Calculated properties

1. rock salt NiO, double counting: following, bands: r2scan, kelvin: 600, wavelength: 633: r2SCAN+DMFT at 600 K with no U on the anions, paramagnetic, at long wavelengths long-wave refractive index by DMFT 1.98; vs measured: NiO (Fm-3m): refractive index 2.37 (at 671 nm)